Simulation summary

monoclinic Pb3TiO5 (P21) by r2SCANh -> theoretical smallest valence-to-conduction band separation at the same k-point 3.86 eV, theoretical energy gap including spin-orbit interaction 3.44 eV, mass per unit volume 7.68 g/cm3, energy above the convex hull of competing phases 33 meV atom⁻¹
CaLaNS (R3m) by HSE06 -> theoretical smallest valence-to-conduction band separation at the same k-point 2.96 eV, theoretical energy gap including spin-orbit interaction 2.84 eV
orthorhombic praseodymium scandate, structure from r2SCAN relaxation by an optimally tuned hybrid (remark: 4f levels left out) -> theoretical smallest valence-to-conduction band separation at the same k-point 6.69 eV; vs lab value: band gap 4.74 eV
AgAlS2 (P3m1) by HSE06 -> theoretical smallest valence-to-conduction band separation at the same k-point 2.94 eV, theoretical energy gap including spin-orbit interaction 2.84 eV; vs lab value: AgAlS2 (I-42d): band gap 3.13 eV (single crystal, room-temperature gap)
rhombohedral ordered Sb2Se1.5S1.5 (R3m) by HSE06+D3 -> theoretical smallest valence-to-conduction band separation at the same k-point 0.29 eV, mass per unit volume 5.63 g/cm3, energy above the convex hull of competing phases 44 meV atom⁻¹; vs lab value: Sb2Se1.5S1.5 (alloy, Pnma): band gap 1.33 eV (nanostructure, optical absorption)
KTl2F3 (Immm) by r²SCAN -> theoretical smallest valence-to-conduction band separation at the same k-point 3.21 eV, theoretical energy gap including spin-orbit interaction 2.98 eV
monoclinic K2Sr2PuO6 (C2/m) by HSE06 -> theoretical smallest valence-to-conduction band separation at the same k-point 2.71 eV
antifluorite Na2Se (Fm-3m) by HSE06+D3 -> theoretical smallest valence-to-conduction band separation at the same k-point 3.24 eV